Simulation summary

In experiments on RbF (Fm-3m), the zone-centre TO phonon is 154 cm⁻¹ (table mostly at 300 K).
Task: estimate the AM05 result for rock-salt RbF in Fm-3m.
Answer: long-wavelength transverse optical (TO) phonon frequency 131 1/cm

Task: estimate the r²SCAN+rVV10 result for AuIrTe4 in P2/m.
Answer: optical reflectivity R at 450 nm 48 %, optical reflectivity R at 550 nm 54 %, optical reflectivity R at 633 nm 53 % and optical reflectivity R at 650 nm 52 %

Task: estimate the r²SCAN+U result for Sr3CoO5 in I4/mcm.
Answer: E$_{hull}$ 19 meV per atom and ρ 5.06 g/cm³

Task: estimate the r²SCAN+rVV10 with HSE06 band edges result for the Tb$_\text{Cs}$ defect in ZnTbCsSe$_3$ in Cmcm (remark: further charges may be stable; 4f levels left out).
Answer: E(0/2+) - E$_{VBM}$ 2.01 eV, E$_{CBM}$ - E(0/2+) 0.98 eV, E(−/0) - E$_{VBM}$ 2.44 eV and E$_{CBM}$ - E(−/0) 0.55 eV

Task: estimate the DFT (r2SCAN) result for a (210)-oriented surface of ZnNi$_2$Gd$_2$ in P4/mbm.
Answer: surface energy γ 1.19 J/m2

Q: What does vdW-DF-C09 give for TaYN$_2$O in Pmc2$_1$ (remark: doubtful: it includes the strain energy of another functional's geometry)?
A: The enthalpy of formation is -2.40 eV atom⁻¹.

Task: estimate the HSE06 + SOC result for conduction electrons in TlAs$_2$O$_6$ in P$\bar{3}$1m.
Answer: S (600 K, doping 1e+18 cm⁻³) -430 uV/K, S (600 K, doping 1e+19 cm⁻³) -238 uV/K and S (600 K, doping 1e+20 cm⁻³) -85 uV/K

Task: estimate the r²SCAN+rVV10 result for CuTe$_2$I in P2$_1$/c.
Answer: m$_e$* at 20° from the ab-plane normal 0.72 m_e, electron effective mass along b 0.78 m_e and electron effective mass m$_e$* at 20° from a 3.5 m_e

Task: estimate the DFT (r2SCAN) result for LiAlSiO$_4$·H$_2$O in Pna2$_1$.
Answer: frequency ω of the strongest infrared-active mode 931 1/cm, integrated IR intensity (strongest peak) 751 km/mol, total infrared absorption intensity 6444 km/mol and highest LO frequency of the IR-active modes 3691 1/cm

Task: estimate the BEEF-vdW result for WSiC$_2$ in P6$_3$mc.
Answer: V/N 11.8 Å^3/atom

Measurements on SrH2 (P63/mmc) find a bulk modulus of 42.4 GPa (extrapolated to zero pressure from above about 7 GPa, at room temperature, by x-ray diffraction under compression, on a powder).
Q: What does DFT (r2SCAN) give for cotunnite-type strontium dihydride?
A: The bulk modulus B is 39 GPa.

Q: What does DFT (r2SCAN) give for a (10$\bar{1}$1)-oriented surface of ScMn$_2$O$_6$ in P$\bar{3}$1m?
A: The work function is 6.68 eV.

Q: What does hybrid DFT (HSE06) give for Ba$_2$TeF$_2$ in I4/mmm?
A: The theoretical direct band gap is 3.22 eV, the theoretical electronic band gap E$_g$ with SOC included is 2.93 eV and the theoretical direct band gap with SOC is 2.94 eV.

Q: What does OFR2 give for NiLuSi$_3$ in Cmmm?
A: The enthalpy of formation is -0.67 eV atom⁻¹.

Task: estimate the r²SCAN + SOC result for conduction electrons in Rh2O3(II)-type gallia.
Answer: S (900 K, doping 1e+18 cm⁻³) -454 uV/K, S (900 K, doping 1e+19 cm⁻³) -260 uV/K and S (900 K, doping 1e+20 cm⁻³) -99 uV/K

Q: What does hybrid DFT (HSE06) give for NiCuTl$_2$Cl$_6$ in I4/mmm?
A: The maximum magnitude of the atomic-sphere moment μ(Ni) is 1.65 μ_B and the maximum magnitude of the atomic-sphere moment μ(Cu) is 0.61 μ_B.

Task: estimate the DFT (r2SCAN) result for the (111) surface of Co2TiSi in Fm-3m (ending in half a plane of Ti over Co).
Answer: work function 3.09 eV

Q: What does r²SCAN with HSE06 band edges give for ScGe on InAlAs2(001) (remark: this method failed its lab check)?
A: The Schottky barrier to the conduction band is 0.27 eV and the Schottky barrier to the valence band is 1.09 eV.

Q: What does DFT (r2SCAN) give for Ag$_2$GdSi$_2$ in I4/mmm?
A: The interband contribution to ε$_2$ at 3 eV is 13 and the interband contribution to ε$_2$ at 5 eV is 9.4.

Q: What does hybrid DFT (HSE06) give for interstitial O in CaBi2O4 in C2/c?
A: The E(0/2+) - E$_{VBM}$ is 1.38 eV, the E$_{CBM}$ - E(0/2+) is 2.29 eV, the E(−/0) - E$_{VBM}$ is 1.68 eV, the E$_{CBM}$ - E(−/0) is 1.99 eV, the E(2−/−) - E$_{VBM}$ is 1.93 eV and the E$_{CBM}$ - E(2−/−) is 1.74 eV.

Q: What does r²SCAN+rVV10 give for C$_4$H$_{12}$F$_3$FeN$_2$O$_4$S in P$\bar{1}$?
A: The C$_{24}$ is 1.2 GPa, the C$_{25}$ is -0.2 GPa, the C$_{26}$ is 0.4 GPa, the C$_{34}$ is 1.4 GPa, the C$_{35}$ is 1.2 GPa and the C$_{36}$ is 3.2 GPa.

Q: What does r²SCAN+rVV10 give for (N2O)(PF5)7 in P3m1?
A: The enthalpy of formation is -2.63 eV atom⁻¹.

Q: What does DFT (r2SCAN) give for Au$_{12}$Re$_3$WTa$_8$ in Pm?
A: The net spin moment is 0.00 μB/atom.

Experiment gives Nb3Cl7 (Cmce) a density of 3.78 g/cm³.
Q: What does DFT (r2SCAN) give for Nb$_3$Cl$_7$ in Cmce?
A: The E$_{hull}$ is 0.0 meV per atom, the cohesion energy is 4.38 eV atom⁻¹ and the ρ is 3.68 g/cm³.